Calculated properties

cubic nickel disulphide; r2SCAN meta-GGA; largest sphere-integrated spin magnetisation 1.31 Bohr magnetons; ΔE (lowest non-altermagnetic order minus lowest altermagnetic order) -13 meV per magnetic atom; vs observed: ordered moment = 1.2 μB (pyrite, for Ni, antiferromagnetic moment)
CaTi2O4-type ferrous chromite; r²SCAN+U; largest sphere-integrated spin magnetisation 3.46 Bohr magnetons; ΔE (lowest non-altermagnetic order minus lowest altermagnetic order) -34 meV per magnetic atom
RuAg3I2F6 in C2/m; r2SCAN meta-GGA; largest sphere-integrated spin magnetisation 1.56 Bohr magnetons
KNiS2O8 in P-3; r²SCAN+U; largest sphere-integrated spin magnetisation 1.40 Bohr magnetons
Ga5ZnCo4 in P4/mmm; r2SCAN meta-GGA; largest sphere-integrated spin magnetisation 0.95 Bohr magnetons
FeNa6Br6Cl2 in Fm-3m; r²SCAN+U+rVV10; largest sphere-integrated spin magnetisation 3.67 Bohr magnetons
Au5Pd5V2 in P-1; r2SCAN meta-GGA; largest sphere-integrated spin magnetisation 2.15 Bohr magnetons
U2PaTl3Se6 in C2/m; r²SCAN+rVV10; largest sphere-integrated spin magnetisation 2.61 Bohr magnetons
Ga3CoHf3 in C2/m; r2SCAN meta-GGA; largest sphere-integrated spin magnetisation 0.94 Bohr magnetons
Co2Ta9S6 in P-62m; r2SCAN meta-GGA; largest sphere-integrated spin magnetisation 0.96 Bohr magnetons
MnFr2H5 in I4mm; r2SCAN meta-GGA; largest sphere-integrated spin magnetisation 2.83 Bohr magnetons
Ba2FeWO6 in Immm; r²SCAN+U; largest sphere-integrated spin magnetisation 3.51 Bohr magnetons; vs observed: Ba2FeWO6 (I4/m): ordered moment = 3.49 μB (for Fe, 10 K, neutron powder diffraction)